Computed values

With r²SCAN0, we obtain for antifluorite Rb2O (space group Fm-3m) a heat of formation of -1.0 eV/atom. As measured, it has a formation enthalpy of -339 kJ/mol (298 K, Kubaschewski thermochemical tables).
Calculations on ordered LiZnAs₀.₅P₀.₅ (space group No. 8) with GGA-PBEsol yield a heat of formation of -0.5 eV/atom.
With r²SCAN, we obtain for chalcopyrite BeGeAs₂ a heat of formation of -0.3 eV/atom.
With RPA@PBEsol, we obtain for CdTi2C (space group R-3m) (remark: doubtful: it includes the strain energy of another functional's geometry) a heat of formation of -0.6 eV/atom.
Calculations on In2Sb2TeSe5 (space group Pm) with r²SCAN+D3(BJ) yield a heat of formation of -0.4 eV/atom.
With r²SCAN, we obtain for Sc3ThZrCN4 (space group C2/m) a heat of formation of -1.8 eV/atom.
With r²SCAN, we obtain for Zn₆Ag₄F₁₉ (space group No. 5) a heat of formation of -2.0 eV/atom.
With r²SCAN, we obtain for SnPdTm (space group No. 189) a heat of formation of -1.0 eV/atom.
Calculations on CsPuTe2 (space group R-3m) with r²SCAN+rVV10 yield a heat of formation of -1.5 eV/atom.
With MACE-MPA-0 (machine-learned potential), we obtain for BaSrIrBiO6 (space group P1) a heat of formation of -1.9 eV/atom.
With r²SCAN, we obtain for Hg₂Ge₂P₃Bi (space group No. 5) a heat of formation of 0.1 eV/atom.
With r²SCAN, we obtain for cubic perovskite SrCrO3 (space group Pm-3m) (no spin) a heat of formation of -2.5 eV/atom.